Formula  Symmetry  System  Method  Computed E_gap [eV]  expt.
Bi₂Ni₃Te₂  R3̄c  -  DFT (r2SCAN)  0.0  -
zinc-blende BP  F-43m  -  GW (G0W0 from PBEsol)  1.9  band gap 2.0 eV (zinc blende)
GaGeSbO6  P42nm  -  hybrid DFT (HSE06)  3.4  -
NbTa₂Si  I4̄  -  DFT-PBE  0.0  -
Ag₂KCl₃  Immm  -  hybrid DFT (HSE06)  2.7  -
CuBa₂O₃  Immm  (010) face, 6.2 Å thin film  PBE+D3(BJ)  0.0  -
orthorhombic germanium(II) selenide  -  sheet, 1L  r2SCAN+rVV10  1.4  GeSe (Pnma): band gap 1.26 eV (nanostructure, 4 layers, diffuse reflectance)
ThBaS₃  Cmcm  -  hybrid DFT (HSE06)  2.8  -
BiLiTe₂  I4₁/amd  -  hybrid DFT (HSE06)  0.6  -
defect chalcopyrite HgGa2S4  I-4  -  HSE06@PBE  2.7  band gap 3.0 eV (extrapolated to 0 K, by photoluminescence excitation, on a single crystal)
Tl2CaThTe4  I-42m  -  hybrid DFT (HSE06)  1.0  -
BaSi₂B₂O₈  P321  -  hybrid DFT (HSE06)  7.2  -